r²SCAN+D3(BJ) gives Mg₂Al₂S₃Te₂ (P3̄m1, No. 164) (remark: without LO-TO splitting) a highest zone-center phonon frequency of 574 cm⁻¹.
DFT (PBEsol) predicts that NaLiZnPbSe₄ (Pc, No. 7) (remark: without LO-TO splitting) has a highest zone-center phonon frequency of 331 cm⁻¹.
r2SCAN meta-GGA gives stishovite (SiO2) (P42/mnm) (-1% uniaxial strain along [100]) (remark: without LO-TO splitting) a highest zone-center phonon frequency of 964 cm⁻¹. In the lab, unstrained SiO2 (P42/mnm) shows a highest zone-centre phonon of 966.2 cm⁻¹ (Raman).
GFN1-xTB (tight binding) predicts that Ge₄Si₃C (P3m1, No. 156) (remark: without LO-TO splitting) has a highest zone-center phonon frequency of 505 cm⁻¹.
HSE06 hybrid DFT gives Hf₂TiNb₃O₉N₃ (P2₁, No. 4) (remark: without LO-TO splitting) a highest zone-center phonon frequency of 862 cm⁻¹.
r²SCAN+rVV10 predicts that hexagonal Rb₃Sb (P6₃/mmc, No. 194) (remark: without LO-TO splitting) has a highest zone-center phonon frequency of 98 cm⁻¹.
r2SCAN meta-GGA gives Gd2S3-type Y₂O₃ (Pnma, No. 62) (remark: without LO-TO splitting) a highest zone-center phonon frequency of 598 cm⁻¹. Experiment gives Y2O3 (Ia-3) a highest zone-centre phonon of 592 cm⁻¹ (powder, Raman).
MACE-MPA-0 (machine-learned potential) gives Sc₂ZnCoGa₄ (Amm2, No. 38) (remark: without LO-TO splitting) a highest zone-center phonon frequency of 241 cm⁻¹.
BLYP predicts that ScRuNiAl (F4̄3m, No. 216) (remark: without LO-TO splitting) has a highest zone-center phonon frequency of 270 cm⁻¹.
r2SCAN meta-GGA gives Ca2MnN3 (P-1) (remark: without LO-TO splitting) a highest zone-center phonon frequency of 870 cm⁻¹.
PBEsol+D3(BJ) predicts that CaMg₃H₄As₄ (P2, No. 3) (remark: without LO-TO splitting) has a highest zone-center phonon frequency of 1956 cm⁻¹.
r2SCAN meta-GGA gives MgCd₂O₃ (P3̄m1, No. 164) (remark: without LO-TO splitting) a highest zone-center phonon frequency of 522 cm⁻¹.
r2SCAN meta-GGA gives MgGeIrO6 (P-31c) (remark: without LO-TO splitting) a highest zone-center phonon frequency of 724 cm⁻¹.
PET-MAD-S 1.6 (machine-learned potential) gives Cs2LiWF6 (Fm-3m) (remark: without LO-TO splitting) a highest zone-center phonon frequency of 504 cm⁻¹.
r2SCAN meta-GGA gives AgRuO₃ (R3̄c, No. 167) (remark: without LO-TO splitting) a highest zone-center phonon frequency of 629 cm⁻¹.
PET-OMat-S (machine-learned potential) gives BaGa₅ (P6/mmm, No. 191) (remark: without LO-TO splitting) a highest zone-center phonon frequency of 139 cm⁻¹.
SevenNet-l3i5 (machine-learned potential) predicts that Mg2Y3Al (P-3m1) (remark: without LO-TO splitting) has a highest zone-center phonon frequency of 198 cm⁻¹.
DFT (PBEsol) predicts that LaAgAs (P6̄m2, No. 187) (remark: without LO-TO splitting) has a highest zone-center phonon frequency of 211 cm⁻¹.
DFT (PBEsol) gives stannite Cu2CdSnSe4 (I-42m) (+4.5% uniaxial strain along [001]) (remark: without LO-TO splitting) a highest zone-center phonon frequency of 220 cm⁻¹.
r2SCAN meta-GGA predicts that SrScAsO (Pmc2₁, No. 26) (remark: has imaginary modes; without LO-TO splitting) has a highest zone-center phonon frequency of 585 cm⁻¹.
SevenNet-l3i5 (machine-learned potential) predicts that MgCdPb₂P₄ (I4̄, No. 82) (remark: without LO-TO splitting) has a highest zone-center phonon frequency of 296 cm⁻¹.
r²SCAN+U gives Rb3Sr2UO6 (C2/m) (remark: without LO-TO splitting) a highest zone-center phonon frequency of 591 cm⁻¹.
BEEF-vdW gives BeMgGe₂As₄ (I4̄2m, No. 121) (remark: without LO-TO splitting) a highest zone-center phonon frequency of 488 cm⁻¹.
rVV10 gives VSn₃SSe₇ (P3m1, No. 156) (remark: without LO-TO splitting) a highest zone-center phonon frequency of 292 cm⁻¹.
HSE06 hybrid DFT gives Ti₃Ir₂Pt (P4/mmm, No. 123) (-1.2% biaxial strain in the (001) plane) (remark: without LO-TO splitting) a highest zone-center phonon frequency of 312 cm⁻¹.
PET-OMAD-S (machine-learned potential) predicts that Sn7Ge9 (P3m1) (remark: without LO-TO splitting) has a highest zone-center phonon frequency of 244 cm⁻¹.
PET-OMat-S (machine-learned potential) predicts that AgIn2AsSe2 (I-4m2) (remark: without LO-TO splitting) has a highest zone-center phonon frequency of 207 cm⁻¹.
DFT (PBEsol) gives TlHfS2Cl (P21/m) (+1.5% uniaxial strain along [010]) (remark: without LO-TO splitting) a highest zone-center phonon frequency of 325 cm⁻¹.
PET-OMat-S (machine-learned potential) predicts that Hf4NbVC6 (C2/m) (remark: without LO-TO splitting) has a highest zone-center phonon frequency of 704 cm⁻¹.
MACE-MPA-0+D3(BJ) (machine-learned potential) gives YAl₂CNO (R3̄m, No. 166) (remark: without LO-TO splitting) a highest zone-center phonon frequency of 737 cm⁻¹.
r2SCAN meta-GGA gives HfO2 (P42/nmc) (remark: without LO-TO splitting) a highest zone-center phonon frequency of 676 cm⁻¹. As measured, HfO2 (P21/c) has a highest zone-centre phonon of 773 cm⁻¹ (Raman scattering).
r2SCAN meta-GGA predicts that CoNiCu (I4mm, No. 107) (remark: without LO-TO splitting) has a highest zone-center phonon frequency of 266 cm⁻¹.